Calculated properties

compound; symmetry; system; theory; remark; result; experiment
K3Gd(BH4)6; P21/c; -; r2SCAN and HSE06; -; ε_s 7.0; -
In5Ga2Sn4; C2/m; -; DFT (r2SCAN); -; "ħω_p 6.68 eV; v_F,rms 10.2 ×10⁵ m/s; ρλ 12.3 ×10⁻¹⁶ Ω m²; minimum plasma frequency 6.49 eV; maximum plasma energy ħω_p 6.95 eV; product of resistivity and electron mean free path along the most favourable axis 11.5 ×10⁻¹⁶ Ω m²"; -
AgCuIn2Te2Se2; C2; -; r2SCAN+rVV10; -; "single-crystal elastic constant C11 79.7 GPa; single-crystal elastic constant C12 45.4 GPa; single-crystal elastic constant C13 30.9 GPa; single-crystal elastic constant C22 66.8 GPa; single-crystal elastic constant C23 46.9 GPa; single-crystal elastic constant C33 84.9 GPa"; -
trigonal Hf6ON; P-31c; -; DFT (r2SCAN); -; worst-axis ρ_0λ 32.4 ×10⁻¹⁶ Ω m²; -
ilmenite NaSbO3; -; -; DFT (r2SCAN); -; "ε_inf 3.10; ionic contribution to the dielectric constant 4.27; refractive index (RI) 1.76; optical anisotropy Δn 0.205; normal-incidence reflectivity from ε_∞ 0.076; α_el 6.37 Å³ per formula unit"; refractive index 1.75 (powder, commercial grade, about 95% pure), size of the birefringence 0.21 (at 589 nm, optically negative, rotary compensator)
rhombohedral Rb4MgAs2; R-3m; -; r2SCAN+rVV10; -; "average Bader volume per Rb atom 34.7 Å³; average Bader volume per Mg atom 16.4 Å³; average Bader volume per As atom 67.3 Å³"; -
tungstenite (WS2); P63/mmc; Fe in an interstitial position; DD-RSH-CAM; -; "charge-state transition level (+/0) referenced to the VBM 1.58 eV; charge-state transition level (+/0) under the CBM 0.04 eV"; -
Sr-åkermanite (Sr2MgSi2O7); P-421m; neutral Si vacancy, Si-rich; DFT (r2SCAN); -; defect formation enthalpy ΔH_f 12.65 eV; -
MoPt6Ga; P4/mmm; -; DFT (r2SCAN); -; N(E_F) including spin-orbit coupling 0.54 per eV per atom; -
tetragonal SrLaMo2O8; I-4; -; r2SCAN+U and HSE06; signs depend on the cell's orientation; "piezoelectric matrix element e14 (stress-charge form) -0.23 C/m2; piezoelectric matrix element e15 (stress-charge form) -0.04 C/m2; piezoelectric matrix element e31 (stress-charge form) -0.13 C/m2; piezoelectric matrix element e36 (stress-charge form) 0.30 C/m2"; -
CdZn4Se2Te3; R3m; -1% uniaxial strain along [1-100]; hybrid DFT (HSE06); -; minimum optical phonon frequency ω_min at the Γ point (imaginary modes negative) 27.11 cm^-1; -
YPtGe2; Immm; holes; HSE06+SOC; -; "thermoelectric power at room temperature and a carrier density of 1e+18 cm⁻³ 4 uV/K; thermoelectric power at room temperature and a carrier density of 1e+19 cm⁻³ 4 uV/K; thermoelectric power at room temperature and a carrier density of 1e+20 cm⁻³ 3 uV/K; thermoelectric power at room temperature and a carrier density of 1e+21 cm⁻³ 5 uV/K"; -